* BaSrLa2Mg2As2O12 (P4_2/nnm): r2SCAN E_form -2.80 eV atom⁻¹
* Ba2CeTiO6 (C2/m): r2SCAN E_form -3.41 eV atom⁻¹
* Sc3NiRh2 (P4/mmm): r2SCAN E_form -0.86 eV atom⁻¹
* PdGe4 (P3121): LDA (remark: doubtful: it includes the strain energy of another functional's geometry) E_form -0.10 eV atom⁻¹
* Mg2Zn3S4Se (Imm2): PBEsol E_form -1.00 eV atom⁻¹
* Rh3Cu2Ag2 (Cmcm): PBEsol E_form 0.16 eV atom⁻¹
* Ba5Ge2Te2 (Cmce): r2SCAN+rVV10 E_form -1.34 eV atom⁻¹
* BaPb2Sb2 (R-3m): r2SCAN+rVV10 E_form -0.60 eV atom⁻¹
* KNiRhBr6 (P312): r2SCAN+U+rVV10 E_form -0.87 eV atom⁻¹
* Sc5Ga3 (C2/m): r2SCAN E_form -0.60 eV atom⁻¹; vs observed: Sc5Ga3 (P63/mcm): formation enthalpy = -475.2 kJ/mol (powder, 298 K, direct synthesis calorimetry)
* Sc3Zn2In (P4/mmm): r2SCAN+SOC E_form -0.47 eV atom⁻¹
* CaLaIr2 (Fm-3m): optB88-vdW E_form -0.49 eV atom⁻¹
* LaSb2P (Pm): r2SCAN+rVV10 E_form -0.85 eV atom⁻¹
* NaCoScCl6 (P-31c): r2SCAN+U E_form -1.90 eV atom⁻¹
* Cs2Mn2Cl7 (Cmmm): r2SCAN+U+rVV10 E_form -1.72 eV atom⁻¹
* CoUS3 (Pnma): r2SCAN E_form -1.28 eV atom⁻¹